Rb2PtH4 [I4/mmm] was studied in r2SCAN meta-GGA, where its heat of formation equals -0.48 eV per atom. PtCu3 [Pmmm] was studied in PBEsol+SOC (remark: doubtful: it includes the strain energy of another functional's geometry), where its heat of formation equals -0.08 eV per atom. When PtCu3 (Pm-3m) is measured, the formation enthalpy is -43.2 kJ/mol. Within DFT (PBEsol), Cs2Sr2(CO3)3 [I213] is found to have a heat of formation of -2.16 eV per atom. Li2CuVS4 [P-42m] was studied in r2SCAN+rVV10, where its heat of formation equals -1.03 eV per atom. cubic Ti3Sb was studied in r2SCAN meta-GGA, where its heat of formation equals -0.44 eV per atom. zinc-blende CuCl [F-43m] (started as R3m) was studied in DFT (PBEsol), where its heat of formation equals -0.41 eV per atom. Experimentally, it has a formation enthalpy of -137.2 kJ/mol (nantokite, 298 K). Ca2NiB2N2 [P-4m2] was studied in DFT (PBE), where its heat of formation equals -0.73 eV per atom. NaCaSb [Pnma] was studied in r2SCAN+rVV10, where its heat of formation equals -0.96 eV per atom. Within r2SCAN meta-GGA, CuC4N3 [Ima2] is found to have a heat of formation of 0.43 eV per atom. La4B7C9 [Pmm2] was studied in DFT (PBE), where its heat of formation equals -0.36 eV per atom. RaBe2N2 [I4/mcm] was studied in HSE06 hybrid DFT, where its heat of formation equals -0.92 eV per atom. MnCo2As [Cmcm] was studied in r2SCAN meta-GGA, where its heat of formation equals -0.10 eV per atom. CaBeGe [P4/nmm] was studied in r2SCAN meta-GGA, where its heat of formation equals -0.45 eV per atom. Rb2FeCl4 [I4/mmm] was studied in r2SCAN+U, where its heat of formation equals -1.83 eV per atom. Within r2SCAN+rVV10, CaIn2S4 [R-3m] is found to have a heat of formation of -1.21 eV per atom. Within r2SCAN+U, Ag3FeSc3RhO9 [Pmm2] is found to have a heat of formation of -2.20 eV per atom.